{"compound": "SiH3I", "space_group": "P21/c", "method": "r2SCAN+rVV10", "elastic constant C46 [GPa]": 0.3}
{"compound": "CdI2-type SiS2", "space_group": "P-3m1", "method": "HSE06 hybrid DFT", "calculated largest spacing between adjacent energy levels near the Fermi level [eV]": 2.255, "calculated HOMO-LUMO energy gap ΔE_HL [eV]": 2.255}
{"compound": "WNbSi3C5", "space_group": "P3m1", "system": "N-for-C substitution (site 4 of 5), 1 of 20 replaced", "method": "r2SCAN meta-GGA", "a [Å]": 3.136, "lattice constant c [Å]": 13.54, "avg. dopant–NN distance (4 neighbors) [Å]": 2.014, "change in average atomic volume [%]": -0.312}
{"compound": "Fe3Co", "space_group": "P2/m", "method": "r2SCAN meta-GGA", "interband imaginary permittivity ε″ at 3 eV": 15, "interband imaginary permittivity ε″ at 5 eV": 5.9}
{"compound": "Fe2MnGa", "space_group": "Fm-3m", "method": "AM05", "formation energy per atom [eV atom⁻¹]": -0.11}
{"compound": "Cu2Sb-type MnAlGe", "space_group": "P4/nmm", "system": "+0.5% uniaxial strain along [100]", "method": "HSE06 hybrid DFT", "calculated band gap E_g [eV]": 0.00, "lab value": "unstrained MnAlGe (P4/nmm): band gap = 0 eV (metallic, no gap)"}
{"compound": "Rh2Nb4Ta5", "space_group": "C2/m", "method": "r2SCAN meta-GGA", "calculated band gap E_g [eV]": 0.00}
{"compound": "sodium thiosulfate (Na2S2O3)", "space_group": "P21/c", "method": "r2SCAN meta-GGA", "Na root mean square displacement (1D RMSD) at 0 K [Å]": 0.072, "S root mean square displacement (1D RMSD) at 0 K [Å]": 0.055, "O root mean square displacement (1D RMSD) at 0 K [Å]": 0.069}
{"compound": "ZnCs4O3", "space_group": "P21/c", "method": "HSE06 hybrid DFT", "calculated band gap E_g [eV]": 3.24}
{"compound": "CrMo5N6", "space_group": "C2/m", "method": "HSE06 hybrid DFT", "calculated band gap E_g [eV]": 0.00}
{"compound": "Al2IrCo", "space_group": "Fm-3m", "method": "r2SCAN meta-GGA", "formation energy per atom [eV atom⁻¹]": -0.82}
{"compound": "CuMoO3", "space_group": "P-1", "method": "r2SCAN+U", "calculated band gap E_g [eV]": 0.35}
{"compound": "CuAg7", "space_group": "P4/mmm", "system": "ε_biax = +1% in the (110) plane", "method": "r2SCAN meta-GGA", "average DOS within approximately ±0.2 eV of the Fermi level [states/eV per atom]": 0.268, "strain energy [meV per atom]": 0.988, "average of the two in-plane principal stresses (tension taken as positive) [GPa]": 0.827}
{"compound": "Ni4Sc3B4C3", "space_group": "I4/mmm", "method": "r2SCAN meta-GGA", "shear modulus of elasticity [GPa]": 101, "modulus of elasticity [GPa]": 259, "Poisson's ratio": 0.28, "density ρ [g/cm³]": 5.15, "bulk modulus (K) [GPa]": 197, "A^U": 0.36}
{"compound": "Y8C4Bi", "space_group": "C2/m", "method": "r2SCAN meta-GGA", "principal EFG component V_zz at the Bi site [×10²¹ V/m²]": 25.0, "EFG asymmetry parameter η at the Bi site": 0.09, "magnitude of C_Q(Bi) [MHz]": 255, "highest NQR transition frequency for Bi [MHz]": 42.5}
{"compound": "Sn2Ag2YLa", "space_group": "P3m1", "method": "r2SCAN meta-GGA", "shear modulus of elasticity [GPa]": 41.7, "modulus of elasticity [GPa]": 105, "Poisson's ratio": 0.26, "density ρ [g/cm³]": 7.45, "bulk modulus (K) [GPa]": 70.0, "A^U": 0.20}
{"compound": "vanadium monosulfide (VS)", "space_group": "Pnma", "system": "+0.8% uniaxial deformation along [100]", "method": "PBEsol+DMFT", "maximum long-time d-shell magnetic moment in the paramagnetic phase [μB]": 0.463, "maximum short-time (τ = 0) d-shell moment [μB]": 1.907, "m*/m_band": 1.559}
{"compound": "interface of AlSb0.9375As0.0625 with Al0.625Ga0.375As0.125Sb0.875, (001) orientation, at the in-plane lattice constant of GaSb", "method": "HSE06 + SOC", "conduction band offset of Al0.625Ga0.375As0.125Sb0.875 with respect to AlSb0.9375As0.0625 [eV]": -0.012, "valence band offset of AlSb0.9375As0.0625 with respect to Al0.625Ga0.375As0.125Sb0.875 [eV]": -0.165, "calculated band gap of AlSb0.9375As0.0625 [eV]": 1.502, "calculated band gap of Al0.625Ga0.375As0.125Sb0.875 [eV]": 1.325}
{"compound": "Rb2SrCd2S4", "space_group": "C2/m", "method": "TM", "electron effective mass [m0]": 0.28}
{"compound": "PaBa3Li2O6", "space_group": "P-3m1", "method": "r2SCAN meta-GGA", "number of 2p electrons per oxygen atom in filled states": 5.0, "occupied O 2p band centre relative to E_F [eV]": -4.30}
{"compound": "orthorhombic zirconium tungsten phosphate", "method": "HSE06 hybrid DFT", "calculated band gap E_g [eV]": 5.29}
{"compound": "silicon carbide (SiC)", "space_group": "P3m1", "method": "r2SCAN meta-GGA", "Fröhlich-model mass m* of valence-band holes [m0]": 1.3, "electron effective mass in the Fröhlich model [m0]": 0.40}
{"compound": "strontium metavanadate (SrV2O6)", "space_group": "C222", "method": "r2SCAN meta-GGA", "avg. Bader charge (Sr) [e]": 1.71, "avg. Bader charge (V) [e]": 2.26, "avg. Bader charge (O) [e]": -1.04}
{"compound": "AgAlCl4", "space_group": "I-4", "system": "(100) surface", "method": "r2SCAN meta-GGA", "surface formation energy [J m-2]": 0.09}
{"compound": "lanthanum indate (LaInO3)", "space_group": "R-3c", "method": "HSE06 hybrid DFT", "calculated band gap E_g [eV]": 4.45}
{"compound": "CuHg2AlS4", "space_group": "I-4", "system": "Si on Al's site", "method": "r2SCAN with HSE06 band edges", "transition level ε(+1/0) measured from the VBM [eV]": 1.33, "transition level ε(+1/0) measured down from the CBM [eV]": 0.01}
{"compound": "Y3O8Se2Cl", "space_group": "Pnma", "method": "r2SCAN meta-GGA", "principal EFG component V_zz at the Se site [×10²¹ V/m²]": -36.0, "EFG asymmetry parameter η at the Se site": 0.14, "principal EFG component V_zz at the Cl site [×10²¹ V/m²]": -2.36, "EFG asymmetry parameter η at the Cl site": 0.75, "magnitude of C_Q(Cl) [MHz]": 4.67, "highest NQR transition frequency for Cl [MHz]": 2.55}
{"compound": "MoTiY2O8", "space_group": "I-4", "method": "HSE06 hybrid DFT", "calculated minimum direct band gap [eV]": 3.89, "calculated E_g^SOC [eV]": 3.82}
{"compound": "CrLaOS2", "space_group": "Pnma", "method": "r2SCAN meta-GGA", "elastic constant C11 [GPa]": 199, "elastic constant C12 [GPa]": 53.8, "elastic constant C13 [GPa]": 58.8, "elastic constant C22 [GPa]": 186, "elastic constant C23 [GPa]": 57.1, "elastic constant C33 [GPa]": 156}
{"compound": "Nb3C2", "space_group": "Fddd", "method": "r2SCAN meta-GGA", "number of 4d electrons per niobium atom in filled states": 4.0, "occupied Nb 4d band centre relative to E_F [eV]": -3.29, "number of 2p electrons per carbon atom in filled states": 3.2, "occupied C 2p band centre relative to E_F [eV]": -4.53}
{"compound": "Sn3Co2Fe6Ti3Hf2", "space_group": "R-3m", "system": "double counting: fixed, bands: r2scan, kelvin: 600", "method": "r2SCAN+DMFT at 600 K with a fixed double counting", "magnetic-ion contribution to the states at the poorer edge of the DMFT gap (0 if there is no gap or a wide band sets it) [%]": 0.00}
{"compound": "La3CuO2Se3", "space_group": "Pnma", "method": "r2SCAN meta-GGA", "atomic volume [Å³/atom]": 21.0}